Calculations on LaIr2B2N (space group I4/mmm) with r2SCAN yield an interband contribution to ε2 at 3 eV of 16 and an interband contribution to ε2 at 5 eV of 9.2.
With r2SCAN+rVV10, we obtain for HfSnS3 (space group Pnma) a band gap pressure coefficient of -127 meV/GPa, a calculated V(dE_g/dV) of 3.83 eV, a calculated V(∂Eg^dir/∂V) of 3.73 eV and an inverse volume compressibility of 30.1 GPa.
Calculations on strontium chromate (space group Cmcm) with r2SCAN yield an electron DOS effective mass of 1.6 mₑ, an effective density of states in the conduction band at 300 K of 5.2e+19 cm⁻³, an energy distance from the lowest conduction band to the next of 0.19 eV, a hole effective mass mp* of 4.2 mₑ, a density-of-states mass md* for holes of 5.4 mₑ and an effective DOS Nv (T = 300 K) of 3.1e+20 cm⁻³.
With HSE06, we obtain for PdCu (space group R-3m) (remark: doubtful: it includes the strain energy of another functional's geometry) a formation energy of -0.17 eV atom⁻¹. In the lab, PdCu (Pm-3m) shows a formation enthalpy of -25.3 kJ/mol.
Calculations on the Cu(111)/TiC(001) (rock salt type) interface with r2SCAN+rVV10 yield an interfacial work of separation of 2.50 J/m^2, an interfacial work of adhesion (bounded above by 2γ of the metal) of 2.50 J/m^2, a contact angle of 69 deg and an interfacial distance of 2.07 Å. In the lab, Cu on TiC shows a work of adhesion of 0.723 J/m² (ceramic, 1373 K, liquid Cu, after 180 min, literature surface tension, sessile drop contact angle).
With r2SCAN, we obtain for RhAu2Sn4 (space group C2/m) a density of states at the Fermi level with spin-orbit coupling of 0.36 per eV per atom.
Calculations on Hg(OH)F (space group P212121) (at 300 K) with r2SCAN yield an a-axis lattice thermal conductivity of 1.7 W/(m K), a LTC along the b-axis of 1.0 W/(m K) and a κ_lat (c axis) of 4.0 W/(m K).
With r2SCAN, we obtain for MnCoPtZn (space group F-43m) an unscreened plasma frequency of 4.13 eV, a root-mean-square Fermi velocity of 5.34 ×10⁵ m/s and a bulk resistivity × electron mean free path of 15.7 ×10⁻¹⁶ Ω m².
With r2SCAN, we obtain for BaPdPu2S4 (space group Cmcm) a Ba 5p orbital occupancy per atom of 6.0, a Pd 4d orbital occupancy per atom of 9.2, a Pu 6d orbital occupancy per atom of 2.1 and a Pu 5f orbital occupancy per atom of 5.3.
Calculations on Cu2CdGeTe4 (space group I-42m) with r2SCAN+rVV10 yield a formation energy of -0.20 eV atom⁻¹.
Calculations on α-nitrogen (space group Pa-3) (pressurized to 4.5 GPa) with HSE06+BSE yield an electron–hole binding energy of the lowest direct excitonic state of 4.921 eV and a refractive index at λ = 589 nm from the Bethe–Salpeter equation of 1.514. Measurements on N2 (Pa-3) find a refractive index of 1.252 (film, at 670 nm, 19 K, two-angle laser interferometry).
With r2SCAN, we obtain for Sr2AgWO6 (space group C2/m) a band gap pressure coefficient of 8.4 meV/GPa, a calculated V(dE_g/dV) of -0.86 eV, a calculated V(∂Eg^dir/∂V) of -0.26 eV, a d(log moment)/d(log volume) of 0.56 and an inverse volume compressibility of 102 GPa.
Calculations on HgMn5Br12 (space group C2/m) with r2SCAN+U+rVV10 yield an electron effective mass of 2.30 mₑ.
Calculations on BaHf4(PO4)6 (space group R-3) with r2SCAN yield an average Ba vibrational frequency ωav of 80 cm-1, an average Hf vibrational frequency ωav of 164 cm-1, an average P vibrational frequency ωav of 661 cm-1 and an average O vibrational frequency ωav of 508 cm-1.
Calculations on ordered Y2BiTe0.5Se0.5 (space group P2/m) with r2SCAN+rVV10 yield an electronic density of states at the Fermi level N(EF) of 0.40 per eV per atom.
With r2SCAN, we obtain for Li2AgTcCl8 (space group C2/m) a b-axis hole effective mass of 0.21 mₑ and an effective mass of holes in the c direction of 0.64 mₑ.
With HSE06, we obtain for Fe substituting for Mg in MgLa2InN (space group P4/mmm) (1 in 6) a substitutional energy of 0.66 eV.
With PBEsol, we obtain for ordered Mg0.2Zn0.8S0.8Se0.2 (space group Imm2) a bulk modulus B0 of 71 GPa.
Calculations on Ag4TeO5 (space group C2/c) with GW (G0W0 from HSE06) yield a quasiparticle weight at the valence band maximum of 0.77 and a quasiparticle residue at the bottom of the conduction band of 0.81.
With r2SCAN, we obtain for Fe9Ga2Ge3Te8 (space group P-6m2) a formation energy of -0.14 eV atom⁻¹.
Calculations on the (11-22) surface of ZrNiAsH (space group P-6m2) (no spin) with r2SCAN yield a work function φ of 4.15 eV.
Calculations on A-type Y2O3 (space group P-3m1) (-3.6% uniaxial strain along [1-100], other dimensions held) with r2SCAN yield a calculated band-gap energy of 4.82 eV. In the lab, unstrained Y2O3 (cubic, Ia-3) shows a band gap of 5.6 eV.
Calculations on Mg3Al (space group Pm-3m) with PBEsol yield a total EPC strength λ of 0.350 and an electron mean free path at 300 K of 17.03 nm.
Calculations on the sodium–vacancy complex (Na_Cd–Va_Cd) in zinc-blende cadmium telluride with HSE06 yield an Eb (Na_Cd[-1] + Va_Cd[0] + h⁺ ⇌ (Na_Cd-Va_Cd)[0], isolated defects minus complex) of 0.66 eV, an Eb (Na_Cd[-1] + Va_Cd[0] ⇌ (Na_Cd-Va_Cd)[-1], isolated defects minus complex) of 0.52 eV and an Eb (Na_Cd[-1] + Va_Cd[-2] ⇌ (Na_Cd-Va_Cd)[-3], isolated defects minus complex) of -0.62 eV.
With r2SCAN, we obtain for Ba2Ir2ZnSn3 (space group Cm) a real part of the relative permittivity at 633 nm of -1.0 and an imaginary relative permittivity (2nk) at 633 nm of 11.
With r2SCAN+rVV10, we obtain for Ba2Ge2Bi (space group P4/mbm) a magnitude of the Ge quadrupole coupling constant of 49.7 MHz, a highest Ge NQR frequency of 7.96 MHz, a principal EFG component Vzz at the Bi site of -90.1 ×10²¹ V/m², an electric field gradient asymmetry η at the bismuth nucleus of 0.00, a magnitude of the Bi quadrupole coupling constant of 919 MHz and a highest Bi NQR frequency of 153 MHz.
Calculations on monolayer HfNCl stacked on monolayer MoS2 with r2SCAN+rVV10 with HSE06 band edges (remark: this method failed a lab check: barrier for holes) yield a VBO (bottom layer − the top layer) of 1.225 eV.
With r2SCAN, we obtain for Hf6PtAl2 (space group P-62m) a relative change in cell parameter a (%) for a relative volume change of 1% of 0.31 and a Δc/c0 in percent at a ΔV/V0 of 1% of 0.38.
With r2SCAN, we obtain for Sc5Ni9Si7 (space group P-6) (remark: metallic, and in good metals electrons carry most of the heat) a ratio of bulk to shear moduli (K/G) of 1.87, a vl of 6.92 km s⁻¹, a transverse elastic wave velocity vt of 3.87 km s⁻¹, an average sound velocity of 4.31 km s⁻¹, a θ_Debye of 538 K and a minimum lattice contribution to the thermal conductivity of 1.4 W/(m K).
Calculations on Sc5ON4 (space group Immm) with r2SCAN yield an interband contribution to ε2 at 0.5 eV of 20, an interband contribution to ε2 at 0.75 eV of 4.6, an interband contribution to ε2 at 1 eV of 1.8, an interband contribution to ε2 at 1.25 eV of 0.90, an interband contribution to ε2 at 1.5 eV of 0.53 and an interband contribution to ε2 at 2 eV of 0.26.
With r2SCAN+D3(BJ), we obtain for 3R-tungsten disulfide (space group R3m) ([11-20] axis strained uniaxially by -0.5%) a mean strain normal to the load axis of 0.105 %.
With r2SCAN+rVV10, we obtain for Cs2NdSmSe4 (space group P2/m) (remark: 4f levels left out) an energy above the convex hull of 2 meV/atom and a crystallographic density Dx of 5.40 g/cm^3.